Calculated properties

At the r2SCAN+U+rVV10 level, FeTlCl4 in P21/m shows an enthalpy of formation of -1.11 eV/atom.
According to r2SCAN, ThYN2 in R-3m has an enthalpy of formation of -1.82 eV/atom.
According to r2SCAN+U, MoFeAcO6 in P4/nmm has an enthalpy of formation of -2.46 eV/atom.
At the r2SCAN level, GaAuTh in P63mc shows an enthalpy of formation of -0.78 eV/atom.
At the r2SCAN+rVV10 level, TaIn3F6 in P-31m shows an enthalpy of formation of -2.40 eV/atom.
At the PBEsol level, hexagonal niobium diboride shows an enthalpy of formation of -0.79 eV/atom. In the lab, it shows a formation enthalpy of -181 kJ/mol (298 K, direct synthesis calorimetry).
At the r2SCAN level, ice IX (dihydrogen monoxide) shows an enthalpy of formation of -1.04 eV/atom. In experiments on H2O (ice I (hexagonal), P63/mmc), the formation enthalpy is -292.72 kJ/mol (273 K).
At the PBEsol level, a 2D form of GeP (germanium monophosphide) (remark: doubtful: it includes the strain energy of another functional's geometry) shows an enthalpy of formation of 0.03 eV/atom.